[HSE06 hybrid DFT] Sr2Bi2O7 [Imma], +0.5% biaxial strain in the (010) plane: calculated smallest valence-to-conduction band gap at the same k-point = 1.865 eV, total energy per atom referenced to zero strain = 0.481 meV/atom, average in-plane normal stress (+ tensile, − compressive) = 1.031 GPa
[DFT (PBEsol)] Pd8SSe [P-4], +1.6% strain along the [100] axis, no transverse cell relaxation: density of states within about 0.2 eV of the Fermi energy = 0.496 states/eV per atom, total energy per atom referenced to zero strain = 2.787 meV/atom, longitudinal stress in uniaxial tension (+) or compression (−) = 3.683 GPa
[DFT (PBE)] TbB4 [P4/mbm]: cell length a = 7.117 Å, c = 4.032 Å [measured: a = 7.119, c = 4.029 Å (295 K, synchrotron powder XRD)]
[HSE06 hybrid DFT] Si3Ge2Sn [I-4m2], +2.4% uniaxial strain along [001], other dimensions held: calculated VBM–CBM gap = 0.82 eV
[SevenNet-0 (machine-learned potential)] CrAl3Ga [R-3m]: E_f = -0.13 eV atom⁻¹
[HSE06 hybrid DFT] calcium zirconium iron silicide (CaZrFe4Si4) [P4/mmm], neutral zirconium-site vacancy, 40-atom supercell: spin polarization near the Fermi level = -20.54 %, maximum atom-resolved spin moment = 1.455 Bohr magnetons
[r2SCAN meta-GGA] TiMo5 intermetallic [Cmmm]: lowest optical phonon frequency at Γ (imaginary shown as negative) = 190.7 cm^-1
[r2SCAN meta-GGA] Li2Nb2SeS3 [P3m1], at 300 K: cubic-to-harmonic force ratio in percent at classical thermal displacements = 14, percent of heat-carrying phonon scattering due to four-phonon processes = 6, percentage contribution of tunneling to thermal conductivity = 2
[r2SCAN meta-GGA] cesium sodium vanadium oxide (Cs2NaVO4) [P21/m]: conduction-band effective mass at 8° from [101] = 2.9 m_0, electron effective mass me* along the b direction = 3.4 m_0, conduction-band effective mass at 9° from [10−1] = 4.5 m_0
[r²SCAN+U shifted to the HSE06 gap] actinium molybdenum oxide (AcMoO3) [Imma]: refractive index for 589 nm light polarised parallel to the a-axis = 2.40, index of refraction along b at a wavelength of 589 nm = 2.39, refractive index at 589 nm for light polarized along c = 2.42
[r2SCAN meta-GGA] monoclinic tungsten(VI) oxide [P21/c]: E_f = -2.31 eV atom⁻¹ [measured: formation enthalpy -842.7 kJ/mol (monoclinic, 298 K)]
[r2SCAN meta-GGA] indium gallium fluoride (InGaF4) [C2/c]: minimum Ga–F interatomic distance = 1.85 Å, minimum In–F interatomic distance = 2.48 Å
[r²SCAN+U] Ba2V3O8(OH) [P21/m]: G = 40 GPa, modulus of elasticity = 102 GPa
[DFT (PBEsol)] TaCr2Mo8 intermetallic [C2/m]: V/N = 14.8 Å³ per atom
[r²SCAN+rVV10] WTeS/MoSeTe heterobilayer: E_bind = 17.97 meV/Å², vertical distance between the layers = 3.625 Å, interfacial dipole step ΔV = 0.14 eV
[HSE06 hybrid DFT] CoGeTe [Pbca], neutral native germanium interstitial, pure-element reservoirs, 24-atom supercell (remark: doubtful: it includes the strain energy of another functional's geometry): defect formation enthalpy ΔHf = 3.89 eV
[r2SCAN meta-GGA] 4H-silicon carbide, silicon–nitrogen complex (Si(C)–N(C)): metastable (+1/0) thermodynamic transition level above the valence band edge = 2.64 eV, metastable (0/-1) thermodynamic transition level above the valence band edge = 2.69 eV
[r²SCAN+U] orthorhombic CaO3V [Pnma]: density = 4.29 g/cm^3, energy relative to the most stable decomposition products = -3 meV/atom [measured: density 4.291 g/cm³ (perovskite type, X-ray cell volume)]
[PBEsol+DMFT] Nb4W2CoAg intermetallic [R-3m]: largest screened d-shell local moment in the paramagnetic phase = 0.829 Bohr magnetons, largest unscreened (instantaneous) d-shell local moment = 1.747 Bohr magnetons, quasiparticle mass enhancement = 1.795
[r²SCAN+rVV10] C10H20Br2GeS4 [P2/c]: electron effective mass = 1.10 m_0
[r2SCAN meta-GGA] AgAs2Ga3Se2 [P-4m2]: electric field gradient Vzz at Se = -23.8 ×10²¹ V/m², Se-site field-gradient asymmetry parameter = 0.58
[MACE-MPA-0 (machine-learned potential)] Al4AsInP4 [R3m], [1-100] axis strained uniaxially by -2%: V/N = 22.1 Å³ per atom
[r2SCAN meta-GGA] hafnium niobium phosphide (HfNbP) [Pnma]: optical dielectric constant (real part, 633 nm) = 4.7, optical dielectric constant (imaginary part, 633 nm) = 25
[r²SCAN+rVV10] AgSe2TeY4 [P2/m]: plasma frequency = 3.03 eV, root-mean-square Fermi velocity = 4.05 ×10⁵ m/s, ρλ = 23.0 ×10⁻¹⁶ Ω m², minimum plasma frequency = 2.65 eV, plasma frequency along the direction where it is highest = 3.35 eV, product of bulk resistivity and mean free path (ρ0λ) along the optimal axis = 19.3 ×10⁻¹⁶ Ω m²
[r2SCAN meta-GGA] Ni6CuAgGa4 [I4/mmm], +1% biaxial strain in the (100) plane: V/N = 12.2 Å³ per atom
[r2SCAN meta-GGA] AgPt intermetallic [P4/nmm], with the lattice vectors of RuPt: electrical resistivity at 300 K = 5.6 μΩ-cm
[r²SCAN+rVV10] AlI2Cl5 [Pmn21], (111) surface: surface energy = 0.05 J m⁻²
[HSE06 hybrid DFT] sodium platinum vanadium oxide (NaPtVO5) [C2/c]: calculated VBM–CBM gap = 0.29 eV
[r²SCAN+rVV10 with HSE06 band edges] tungstenite (tungsten disulphide) [P63/mmc], interstitial hydrogen atom, growth conditions most conducive to defect formation: formation energy (EF = Eg/2) = 2.36 eV
[r2SCAN meta-GGA] platinum indium arsenide (Pt3In2As) [Cmcm]: optical absorption per unit volume of a small spherical particle in water between 400 and 700 nm = 19 μm²/μm³, optical absorption per unit volume of a small spherical particle in water between 700 and 1350 nm = 5.7 μm²/μm³
[r²SCAN+rVV10] CeTe2 (cerium ditelluride) [P4/nmm]: V/N = 31.0 Å³ per atom
[r2SCAN meta-GGA] Hf3Os2Au2 intermetallic [P4/mmm] (remark: the magnetic order is undecided): largest atomic magnetic moment = 0.16 Bohr magnetons, saturation magnetization = 0.01 T, magnetic energy difference ΔE = E_other − EFM (lowest-energy other order) = -1 meV per magnetic atom